Computed values

With HSE06@PBE, we obtain for wurtzite magnesium oxide a theoretical band gap of 4.99 eV. Measurements on MgO (Fm-3m) find a band gap of 7.8 eV (direct).

With GGA-PBEsol, we obtain for CrB-type calcium monosilicide a resistivity at 300 K of 32.4 μΩ cm. Experimentally, it has a resistivity of 282 μΩ cm (polycrystal, 273 K).

Calculations on cubic Laves phase LuAl2 (space group Fd-3m, no. 227) with r²SCAN yield an electron-phonon coupling constant λ of 0.352 and an electrons' mean free path at 300 K of 7.955 nm.

With GGA-PBEsol, we obtain for NaNCO (space group R3m) a volume of 14.3 Å³ per atom. Experiment gives NaNCO (R3m) a volume of 13.93 Å³/atom (diffraction).

Calculations on Ca2MgMoO6 (space group R3) with r2SCANh yield a net moment of 0.00 μB per atom.

Calculations on CaAcRuIr3 (space group R3m, no. 160) with isotropic Eliashberg theory in PBEsol yield a superconducting temperature by isotropic Eliashberg theory of 9.8 K.

With HSE, we obtain for Sr4As2O (space group I4/mmm, no. 139) a theoretical least direct gap of 1.91 eV.

With r²SCAN, we obtain for CoSbTe (space group Pmn2_1, no. 31) a width of the hyperbolic range of photon energy of 0.07 eV, a chroma C* of 1, a lightness L* of 77, a redness a* of 0.00, a yellowness b* of -1 and a least plasma energy over polarisations of 1.43 eV.

Calculations on Rb2Hg3Se4 (space group Cm) with r2SCAN+rVV10 yield a net moment of 0.00 μB per atom.

Calculations on γ'-molybdenum monocarbide with r²SCAN yield a net moment of 0.00 μB per atom.

With r2SCAN+rVV10, we obtain for Sr2Lu5As5 (space group I4/mmm, no. 139) a net moment of 0.05 μB per atom.

Calculations on Sr2TiN2Br2 (space group I4/mmm, no. 139) (at 15 GPa) with r²SCAN yield a theoretical smallest direct gap of 0.699 eV.

Calculations on CaZnSi2O6 clinopyroxene with r²SCAN yield a density of 3.85 g/cm³, an energy above competing phases of 10 meV/atom and a cohesive energy of 5.87 eV/atom.

With PET-MAD-S 1.6 (machine-learned potential), we obtain for PbZnSSe (space group Pmm2, no. 25) (remark: without LO-TO splitting) a top optical phonon of 249 cm⁻¹.

With r²SCAN, we obtain for Li2CaTiO4 (space group I-42m, no. 121) a density of 3.10 g/cm³, an energy above competing phases of 25 meV/atom and a cohesive energy of 5.59 eV/atom.

Calculations on KZnAs (space group P6_3/mmc, no. 194) with HSEsol yield an energy of formation of -0.54 eV per atom.